DFT results

Compound	Space group	Case	Method	Remark	Result	observed
AgCPt	C2/m	-	r2SCAN meta-GGA	-	calculated density 12.22 g/cm³; E_hull (compound itself excluded from the hull) 84 meV atom⁻¹; cohesive energy 5.36 eV/atom; total DOS at the Fermi energy 0.29 per eV per atom	-
AlGa₂InP₄	I4̄	-	r2SCAN meta-GGA	-	calculated density 3.897 g/cm³; mean NN distance 2.387 Å; a-axis length 5.575 Å; c-axis length 11.11 Å; ⟨d⟩ from the P site to its 4 NNs 2.413 Å	-
AgInSn₅	P4/mmm	-	r2SCAN meta-GGA	-	calculated density 7.121 g/cm³; mean NN distance 3.198 Å; a-axis length 4.593 Å; c-axis length 9.023 Å; avg. 1NN shell distance (Sn site) 3.243 Å	-
O₂PbRb₂	P1̄	-	r2SCAN+rVV10	-	calculated density 5.57 g/cm³; E_hull (compound itself excluded from the hull) -13 meV atom⁻¹; cohesive energy 3.48 eV/atom	-
amorphous AlSiON (38.7 at.% Al, 2 at.% Si, 53.3 at.% O and 5.9 at.% N)	-	-	r2SCAN+rVV10	a learned potential made the glass	mass density (ρ) 3.110 g/cm³; Young modulus 160.276 GPa; mean cation coordination number 4.476; average nearest-neighbor bond length 1.813 Å; energy of formation -2.988 eV/atom	-
orthorhombic CuS	Cmcm	-	r2SCAN meta-GGA	-	calculated density 4.74 g/cm³	CuS (hexagonal, P63/mmc): density = 4.76 g/cm³ (298 K)
AuInMoS₄	P2₁	-	r2SCAN+rVV10	-	calculated density 5.64 g/cm³; E_hull (compound itself excluded from the hull) 89 meV atom⁻¹; cohesive energy 4.16 eV/atom	-
YPO4	P-4m2	-	r2SCAN meta-GGA	-	calculated density 3.20 g/cm³; E_hull (compound itself excluded from the hull) 194 meV atom⁻¹; cohesive energy 6.25 eV/atom	YPO4 (xenotime, I41/amd): density = 4.25 g/cm³
BrFNa	I4/mmm	-	HSE06 hybrid DFT	-	calculated density 3.392 g/cm³; mean NN distance 2.270 Å; a-axis length 3.520 Å; c-axis length 19.26 Å; avg. 1NN shell distance (Br site) 2.304 Å	-
CuMo₃	Cmmm	-	r2SCAN meta-GGA	-	calculated density 9.865 g/cm³; mean NN distance 2.640 Å; a-axis length 3.204 Å; lattice parameter b 4.276 Å; c-axis length 8.634 Å; ⟨d⟩ from the Mo site to its 14 NNs 2.868 Å	-
Ca₂NNa	R3m	-	r2SCAN meta-GGA	-	calculated density 1.81 g/cm³; E_hull (compound itself excluded from the hull) 12 meV atom⁻¹; cohesive energy 3.17 eV/atom; total DOS at the Fermi energy 0.31 per eV per atom	-
Ag₅Mg	Cmmm	-	revTPSS	-	calculated density 9.25 g/cm³; total DOS at the Fermi energy 0.28 per eV per atom	-
Br₃ClS₄TiZr	P1	-	r2SCAN+D3(BJ)	-	calculated density 3.649 g/cm³; mean NN distance 2.365 Å; a-axis length 6.584 Å; lattice parameter b 6.689 Å; c-axis length 7.076 Å; average distance from Zr to its 8 nearest neighbors 2.656 Å	-
Ag₂O₆SbTa	Fmmm	-	r2SCAN+rVV10	-	calculated density 6.46 g/cm³; E_hull (compound itself excluded from the hull) 162 meV atom⁻¹; cohesive energy 5.03 eV/atom	-
GaIrMg	Pnma	-	r2SCAN meta-GGA	-	calculated density 9.68 g/cm³; E_hull (compound itself excluded from the hull) 25 meV atom⁻¹; cohesive energy 4.39 eV/atom; total DOS at the Fermi energy 0.37 per eV per atom	-
LiV2O5	Cmc21	-	r2SCAN+U	-	calculated density 3.13 g/cm³	-
Ba₄Bi₂O	I4mm	-	r2SCAN meta-GGA	-	calculated density 6.16 g/cm³; E_hull (compound itself excluded from the hull) -62 meV atom⁻¹; cohesive energy 3.93 eV/atom	-
In3AlN4	Cm	-	HSE06 hybrid DFT	-	calculated density 6.048 g/cm³; mean NN distance 1.810 Å; a-axis length 12.14 Å; lattice parameter b 3.349 Å; c-axis length 5.845 Å; conventional-cell β 98.92 degrees	-
amorphous Ge–Si–As–Te (5 at.% Ge, 16 at.% Si, 33 at.% As and 46 at.% Te)	-	-	a learned potential	-	mass density (ρ) 4.741 g/cm³; atomic density 31.187 atoms/nm³; mean coordination number (MCN) 2.786	-
amorphous Si71La29 oxynitride with 28% N	-	-	a learned potential	-	mass density (ρ) 3.895 g/cm³; atomic density 72.216 atoms/nm³; mean cation coordination number 4.901	-
2H-Te₂W	-	-	r2SCAN+rVV10	-	calculated density 9.42 g/cm³; E_hull (compound itself excluded from the hull) 32 meV atom⁻¹; cohesive energy 4.52 eV/atom	Te2W (Pmn21): density = 9.43 g/cm³
Ru₃W	P6̄m2	-	r2SCAN meta-GGA	-	calculated density 14.32 g/cm³; E_hull (compound itself excluded from the hull) 131 meV atom⁻¹; cohesive energy 6.63 eV/atom; total DOS at the Fermi energy 0.98 per eV per atom	-
C₁₀H₁₀Br₄N₂Zn	P2₁/c	-	r2SCAN+D3(BJ)	-	calculated density 2.468 g/cm³; mean NN distance 1.337 Å; a-axis length 7.824 Å; lattice parameter b 20.49 Å; c-axis length 9.614 Å; conventional-cell β 108.5 degrees	a = 7.803, b = 20.594, c = 9.76 Å (single crystal, 173 K, single-crystal X-ray diffraction, on the paper's own axes)
CuF₆V	P1̄	-	r2SCAN meta-GGA	-	calculated density 3.91 g/cm³; E_hull (compound itself excluded from the hull) -28 meV atom⁻¹; cohesive energy 4.39 eV/atom	-
Ba2ZnGe2O7	P-421m	-	r2SCAN meta-GGA	-	calculated density 5.09 g/cm³; E_hull (compound itself excluded from the hull) -22 meV atom⁻¹; cohesive energy 5.15 eV/atom	-
O₅Sc₂Zr	P1̄	no spin	r2SCAN meta-GGA	-	calculated density 4.58 g/cm³; cohesive energy 7.26 eV/atom	-
AsC₇S₈Y₁₆	P1̄	-	HSE06 hybrid DFT	-	calculated density 4.92 g/cm³; E_hull (compound itself excluded from the hull) 13 meV atom⁻¹	-
amorphous As–Te–Se (29 at.% As, 27 at.% Te and 44 at.% Se)	-	-	r2SCAN+rVV10	a learned potential made the glass	mass density (ρ) 4.822 g/cm³; Young modulus 15.816 GPa; average CN 2.323; average nearest-neighbor bond length 2.523 Å; energy of formation 0.022 eV/atom	-
InIrTi	C2/m	-	r2SCAN meta-GGA	elastically unstable	calculated density 10.4 g/cm³	-
amorphous As–S (29 at.% As and 71 at.% S)	-	-	r2SCAN+rVV10	a learned potential made the glass	mass density (ρ) 2.781 g/cm³; Young modulus 11.901 GPa; average CN 2.287; average nearest-neighbor bond length 2.230 Å; energy of formation -0.016 eV/atom	-
MgO₆Rh₂Ti	R3	-	r2SCAN+U	-	calculated density 5.95 g/cm³; E_hull (compound itself excluded from the hull) 59 meV atom⁻¹	-
Ga2AlB3	P-1	-	r2SCAN meta-GGA	-	calculated density 4.33 g/cm³; E_hull (compound itself excluded from the hull) 93 meV atom⁻¹; cohesive energy 4.59 eV/atom; total DOS at the Fermi energy 0.21 per eV per atom	-